DFT results

[HSE06] MgY2Ag [Fm-3m] (remark: doubtful: it includes the strain energy of another functional's geometry): heat of formation = -0.2 eV per atom
[MS2] B-type Sm2O3: atomic volume = 15 Å^3/atom [observed: volume 14.97 Å³/atom (diffraction)]
[r2SCAN+U] GdCrVO6 [Cc]: energy above the convex hull = 139 meV/atom, mass per unit volume = 5.60 g/cm^3
[r²SCAN] SmAgIn2 [P4/mmm]: mass per unit volume = 8.48 g/cm^3, decomposition energy (negative if stable) = 73 meV/atom, electronic density of states at the Fermi level N(EF) = 0.63 per eV per atom
[r²SCAN] ScCoGa2 [Cmcm]: Sc 3d PDOS at EF (states/eV/Sc atom) = 0.80, Co 3d PDOS at EF (states/eV/Co atom) = 1.16, Ga 4s PDOS at EF (states/eV/Ga atom) = 0.033, Ga 4p PDOS at EF (states/eV/Ga atom) = 0.35
[r2SCAN+rVV10] CoTeBr [C2/m] (remark: doubtful): harmonic average of the effective mass of holes over crystal directions = 1.571 m_e
[r2SCAN+rVV10 with HSE06 band edges] orpiment (As2S3), interstitial As (remark: further charges may be stable; From another starting structure this defect rearranged the whole cell, so a lower form exists, its energies are upper limits, and its levels may be wrong): unpaired electron count at charge +3 = 0.00, unpaired electron count at charge +2 = 1, unpaired electron count at charge +1 = 0.00
[G0W0 from r2SCAN (with r2SCAN's spin-orbit coupling added)] GaAlSb2 [R3m]: minimum vertical band gap from one-shot GW with spin-orbit coupling = 0.93 eV, calculated difference between the direct and fundamental band gaps (G0W0+SOC) = 0.00 eV
[MS-PBEl] NbB [Fm-3m]: calculated bandgap = 0.0 eV [observed: NbB (B_f, Cmcm): band gap 0 eV (a metal, no gap)]
[OFR2] YNiSi [P-6m2]: heat of formation = -0.8 eV per atom
[r2SCAN+rVV10 with HSE06 band edges] Sb(0001)/LaInO3(001) stack: Schottky barrier Φn = 1.57 eV
[r²SCAN] YRuGa4 [Pmma]: Y 4d PDOS at EF (states/eV/Y atom) = 0.33, Ru 4d PDOS at EF (states/eV/Ru atom) = 0.49, Ga 4s PDOS at EF (states/eV/Ga atom) = 0.021, Ga 4p PDOS at EF (states/eV/Ga atom) = 0.21
[r²SCAN] Ba3ZnTa2O9 [P-3m1]: high-frequency relative permittivity = 4.46, ionic contribution to the dielectric constant = 30.8, index of refraction = 2.11, Δn = 0.020, reflectance R (hν < Eg) = 0.128, electronic polarizability volume = 26.4 Å³ per formula unit
[r2SCAN+rVV10 shifted to the HSE06 gap] Tl2PaI2Br4 [C2/m]: long-wavelength limit of the optical refractive index n∞ = 1.98, high-frequency relative permittivity = 3.90, optical constant n at 589 nm = 2.02, long-wavelength birefringence = 0.027, Δn(589 nm) = 0.030, V-number = 28
[vdW-DF2] In3Bi2SbS6 [Cm]: me* = 0.38 m_e
[r2SCAN+rVV10] Cs2LiGeCl5 [Cmc21]: mean Bader charge on cesium atoms = 0.86 e, mean Bader charge on lithium atoms = 0.90 e, mean Bader charge on germanium atoms = 1.17 e, mean Bader charge on chlorine atoms = -0.76 e
[r²SCAN] Cs2HSeI [P21/m]: softest optical mode frequency at q = 0 (negative if unstable) = 19.40 cm^-1, ⟨ε∞⟩ = 2.727, zero-frequency electronic refractive index (directional average) = 1.651
[RPBE] NaPd6Si4(0001) slab [P-6m2]: E_ads of OH (RPBE) = -0.53 eV
[r²SCAN] Ni5CuGa6 [Cmmm]: dip position in the reflection spectrum = 710 nm, dip reflectivity R_dip = 38 %
[r2SCAN with spin–orbit coupling] CrSbS3 [P21/m]: magnetic anisotropy energy density = 0.066 MJ/m³, magnetocrystalline energy = 0.044 meV per magnetic atom, spin part of the magnetisation = 0.33 T
[r²SCAN] ZrCu5/F-terminated diamond(111) interface: interface energy = -3.94 J/m²
[r2SCAN with spin–orbit coupling] Ag2SnF6 [P42/mnm], electrons in the conduction band: thermoelectric power at 300 K and a carrier density of 1e+18 cm⁻³ = -406 μV/K, thermoelectric power at 300 K and a carrier density of 1e+19 cm⁻³ = -215 μV/K, thermoelectric power at 300 K and a carrier density of 1e+20 cm⁻³ = -69 μV/K
[r2SCAN+rVV10 shifted to the HSE06 gap] Cs2KAmCl6 [Fm-3m]: long-wavelength limit of the optical refractive index n∞ = 1.59, high-frequency relative permittivity = 2.52, optical constant n at 589 nm = 1.60, V-number = 46, optical absorption edge at 1 μm⁻¹ (direct transitions only) = 3.20 eV, calculated absorption onset relative to the band gap = 0.10 eV
[r²SCAN] Nd3Si2O8Cl [Pnma]: density of states effective mass for electrons = 1.4 m_e, Nc at 300 K = 4.1e+19 cm^-3, energy separation between the two lowest conduction bands = 0.00 eV, hole effective mass mh* = 3.1 m_e, effective hole mass for density of states calculations = 6.0 m_e, effective density of states for holes at T = 300 K = 3.7e+20 cm^-3